Calculations on Hf2ZrNiPd3As4 (space group Pm) with DFT-HSE06 yield a calculated band gap with spin-orbit coupling of 0.00 eV.
With DFT-HSE06, we obtain for triclinic SrI₃ (space group P-1, No. 2) a calculated least direct gap of 1.95 eV, a calculated band gap with spin-orbit coupling of 1.85 eV and a calculated least direct gap with spin-orbit coupling of 1.87 eV.
With DFT-r2SCAN, we obtain for tetragonal GaLa₂CaO (space group P4/mmm, No. 123) a resistivity times mean free path along worst axis of 33.3 ×10⁻¹⁶ Ω m².
With DFT-r2SCAN, we obtain for A-gadolinium oxide (remark: without LO-TO splitting) a top optical phonon of 475 cm⁻¹. Measurements on Gd2O3 (Ia-3) find a highest zone-centre phonon of 569 cm⁻¹ (powder, Raman).